{"compound": "ordered ScSb0.75As0.25", "space_group": "Pm-3m, no. 221", "method": "DFT (LDA)", "V/N [Å3/atom]": 22.6}
{"compound": "GaCuNiLa", "space_group": "R3m, no. 160", "method": "DFT (r2SCAN)", "V/N [Å3/atom]": 18.9}
{"compound": "Mn2Os(CN)6", "space_group": "P-31m", "method": "DFT (r2SCAN)", "V/N [Å3/atom]": 14.2}
{"compound": "Pd2S", "space_group": "P63/mmc, no. 194", "method": "optPBE-vdW", "V/N [Å3/atom]": 16.5}
{"compound": "Pd2CoLa6", "space_group": "P-62m, no. 189", "method": "DFT (r2SCAN)", "V/N [Å3/atom]": 27.6}
{"compound": "AlPtO4", "space_group": "I41md, no. 109", "method": "DFT (r2SCAN)", "V/N [Å3/atom]": 9.9}
{"compound": "Al2AgCuO4", "space_group": "R-3m, no. 166", "system": "(1+1) SL", "method": "DFT-PBEsol", "V/N [Å3/atom]": 10.5}
{"compound": "VWSi3C5", "space_group": "P3m1, no. 156", "method": "DFT (r2SCAN)", "V/N [Å3/atom]": 11.1}
{"compound": "wurtzite MgO", "space_group": "P63mc", "method": "DFT (r2SCAN)", "V/N [Å3/atom]": 11.8, "lab value": "MgO (Fm-3m): volume = 9.34 Å³/atom (diffraction)"}
{"compound": "Mg6TeS5", "space_group": "P31m, no. 157", "method": "DFT (r2SCAN)", "V/N [Å3/atom]": 24.1}
{"compound": "Al4Rh2O9", "space_group": "P6322", "method": "hybrid DFT (HSE06)", "V/N [Å3/atom]": 9.5}
{"compound": "Heusler MnCo2Si", "space_group": "Fm-3m, no. 225", "method": "optB86b-vdW", "V/N [Å3/atom]": 11.0, "lab value": "volume = 11.09 Å³/atom (diffraction)"}